Calculated properties

With GGA-PBEsol, we obtain for orthorhombic Pt$_{6}$FeCo$_{5}$ (Immm) a V/N of 13 Å3/atom. With r²SCAN, we obtain for rhombohedral FePt$_{4}$ (R-3m) a V/N of 15 Å3/atom. With rev-vdW-DF2, we obtain for hexagonal Ga$_{4}$TeSe$_{3}$ (P6$_{3}$mc) (+1.5% [1-100] uniaxial strain) a V/N of 27 Å3/atom. With HSE, we obtain for tetragonal Th$_{4}$TiGe$_{4}$MoN$_{14}$ (P-4) a V/N of 14 Å3/atom. With r²SCAN, we obtain for cubic CrV$_{4}$Se$_{8}$ (F-43m) a V/N of 21 Å3/atom. Calculations on tetragonal MgCdS$_{2}$ (P-4m2) with LDA yield a V/N of 23 Å3/atom. Calculations on tetragonal Co$_{4}$Al$_{3}$Si (P4/mmm) with optPBE-vdW yield a V/N of 11 Å3/atom. Calculations on tetragonal Zr$_{3}$TiRh$_{4}$ (P4/mmm) with r²SCAN yield a V/N of 17 Å3/atom. With SevenNet-0 (machine-learned potential), we obtain for tetragonal La$_{5}$YIn$_{2}$N$_{2}$ (I4/mmm) a V/N of 26 Å3/atom. Calculations on Ni2Cu2Ga (C2/m) with r²SCAN yield a V/N of 11 Å3/atom. With HSE, we obtain for rhombohedral Mg$_{2}$Sc$_{3}$SbS$_{8}$ (R-3m) a V/N of 22 Å3/atom. Calculations on ScPdGe (P-62m) with r2SCAN+rVV10 yield a V/N of 17 Å3/atom. With MACE-MPA-0 (machine-learned potential), we obtain for orthorhombic W$_{3}$S$_{8}$O (Cmmm) (4 GPa) a V/N of 24 Å3/atom. With r²SCAN, we obtain for Ta4SnB3 (P63/mmc) a V/N of 14 Å3/atom. With r²SCAN, we obtain for KFeVS3 (P21/m) a V/N of 21 Å3/atom. Experimentally, ScFe2 (Fd-3m) has a volume of 14.53 Å³/atom (diffraction). With r²SCAN, we obtain for C14 ScFe2 (P63/mmc) a V/N of 15 Å3/atom.